First-principles data

Within HSE12, W2InGaO8 in Imm2 is found to have a calculated band-gap energy of 0.00 eV.
SrTa₂Si₄O₁₄ in Amm2 was studied in HSE, where its calculated band-gap energy equals 5.79 eV.
MgPu₂Br₆ in C2/m was studied in HSE, where its calculated band-gap energy equals 1.22 eV.
Within HSE, Li₂TlLaBr₆ in R3 is found to have a calculated band-gap energy of 4.60 eV.
Within GGA-PBEsol, Ca₈BiSbTe₄Br₂ in C222 is found to have a calculated band-gap energy of 0.36 eV.
YAlO₃ in Pmc2₁ was studied in r²SCAN, where its calculated band-gap energy equals 4.99 eV.
Within GW (G0W0@r2SCAN), tetradymite-type Bi₂Te₂Se in R-3m is found to have a calculated band-gap energy of 0.76 eV. Experimentally, it has a band gap of 0.28 eV (kawazulite, rhombohedral tetradymite-type, 295 K, infrared transmission).
Within HSE, MgCN2 in R-3m (+1% biaxial strain in the (0001) plane) is found to have a calculated band-gap energy of 5.15 eV.
Within optB88-vdW+U, kesterite Cu₂ZnGeS₄ (biaxially strained by +3% in the (100) plane) is found to have a calculated band-gap energy of 1.09 eV. As measured, unstrained Cu2ZnGeS4 (I-4) has a band gap of 2.07 eV (300 K, optical transmission).
Within r2SCAN+rVV10, Rb2PbHgCl6 in R-3 is found to have a calculated band-gap energy of 2.00 eV.
Within HSE, SrHg₂Al₂ in Fmmm is found to have a calculated band-gap energy of 0.00 eV.
GaNbO₄ in P2/c was studied in HSE, where its calculated band-gap energy equals 4.67 eV.